DFT results

Within GFN1-xTB (tight binding), CaF2-type CoSi2 is found to have a volume of 13.7 Å3/atom. When it is measured, the volume is 12.87 Å³/atom (diffraction).
KNaAg2F5 [Pmc21] was studied in r²SCAN, where its volume equals 15.4 Å3/atom.
Within GGA-PBE, CaGe2F6 [P42/m] is found to have a volume of 25.9 Å3/atom.
Within PET-OMAD-S (machine-learned potential), BeCu [R-3m, rhombohedral] is found to have a volume of 9.5 Å3/atom. Experiment gives BeCu (Pm-3m) a volume of 9.82 Å³/atom (diffraction).
Within HSE06+D3, LiAuI4 [P21/c, monoclinic] is found to have a volume of 31.2 Å3/atom. As measured, it has a volume of 33.09 Å³/atom (diffraction).
Within GGA-PBE, K2Mn2FeS4 [Ccce, orthorhombic] is found to have a volume of 22.1 Å3/atom.
MnSbF8 [C2] was studied in r²SCAN+U+rVV10, where its volume equals 12.7 Å3/atom.
fcc Ag was studied in GGA-PBEsol, where its volume equals 16.6 Å3/atom. In experiments on Ag (Fm-3m), the volume is 16.87 Å³/atom (diffraction).